Calculated properties

According to DFT-r2SCAN, hexagonal Hf3Cu4Si2 [P-62m, #189] has a compression modulus of 160 GPa.
At the r2SCAN+U level, monoclinic Zn2Cr2O7 [Cm, #8] shows a Cr–O nearest-neighbor distance of 1.61 angstrom and a Zn–O nearest-neighbor distance of 1.97 angstrom.
At the r2SCAN+rVV10 level, Ag2CdSiSe3S [Cm] shows a F_vib(50 K) of 29 meV per atom, a F_vib(100 K) of 21 meV per atom, a F_vib(200 K) of -5 meV per atom, a F_vib(298 K) of -41 meV per atom, a F_vib(600 K) of -197 meV per atom and a F_vib(1000 K) of -461 meV per atom.
At the MACE-MPA-0 (machine-learned potential) level, monoclinic CuHg2TlTe4 [Cm, #8] shows a compression modulus of 35 GPa.
At the DFT-r2SCAN level, monoclinic MgPd8Pt2 [C2/m, #12] shows an average QTAIM atomic volume of Mg of 5.2 Å³, an average QTAIM atomic volume of Pd of 15.8 Å³ and an average QTAIM atomic volume of Pt of 16.7 Å³.
According to DFT-r2SCAN, trigonal Ca3Rh2Pd2As4 [P-3m1, #164] has an elastic constant C11 of 158 GPa, an elastic constant C12 of 101 GPa, an elastic constant C13 of 45.7 GPa, an elastic constant C33 of 98.1 GPa, an elastic constant C44 of 33.5 GPa and an elastic constant C14 of 4.5 GPa.
According to r2SCAN+rVV10, a face-centered cubic Al (111)/trigonal BaMg2P2 (0001) junction (remark: this method failed a lab check: work of separation) has a work of separation of 0.876 J m-2.
According to r2SCAN+rVV10, the (0001) surface of D024 ZrPd3 has an E_surf of 2.04 J m-2.
According to DFT-r2SCAN, orthorhombic BaSrIr4Ge4 [Cmmm, #65] has an average DOS within approximately ±0.2 eV of the Fermi level of 0.236 states/eV per atom, a Hill-averaged shear modulus GH of 59.08 GPa, a Hill-averaged Young's modulus of 143.0 GPa, a Poisson's ratio νH in the Hill approximation of 0.211, an aggregate compressional wave velocity VP of 3.900 km s⁻¹ and a transverse acoustic velocity vT in polycrystalline form of 2.361 km s⁻¹.
At the DFT-r2SCAN level, orthorhombic SrNi5Sn3 [Cmcm, #63] shows an unscreened Drude plasma frequency ħω_p of 2.88 eV, a minimum Drude plasma frequency over polarization directions of 2.38 eV, a lowest plasmon energy ħω_pl of 13.93 eV, a −ε1/ε2 at 633 nm of 0.36, an αs (opaque sample) of 41 % and a visible light transmission (VLT) through a 10 nm film of 35 %.
According to r2SCAN+rVV10, monoclinic C11H8Cl2N2OZn [C2/c, #15] has a cell volume per atom of 11.5 Å^3/atom.
At the optB86b-vdW level, tetragonal PdPb3Bi2 [I4/mcm, #140] shows a theoretical density of 11.11 g/cm3, a decomposition energy (negative if stable) of 39 meV per atom and a total DOS at the Fermi energy of 0.53 per eV per atom.
According to DFT-PBEsol, orthorhombic MnFeCo2Pt4 [Pmm2, #25] has a magnetic moment of 1.37 μB per atom.
At the DFT-HSE06 level, Zn2ScNbN4 [Pm] shows a calculated electronic band gap of 2.41 eV.
At the r2SCAN+U level, triclinic CrTi2O5 [P-1, #2] shows a density of states effective mass for electrons of 4.9 m_0, an effective density of states at the conduction band edge at room temperature of 2.7e+20 cm⁻³, an energy distance to the next-lowest conduction band with the same spin orientation of 0.02 eV, a hole effective mass of 6.4 m_0, a density of states effective mass of holes of 8.6 m_0 and an effective valence band density of states (300 K) of 6.4e+20 cm⁻³.
At the r2SCAN+D3(BJ)-ATM level, C-type Lu2Si2O7 shows a cell volume per atom of 12.5 Å^3/atom. Experiment gives it a volume of 12.51 Å³/atom (293 K, diffraction).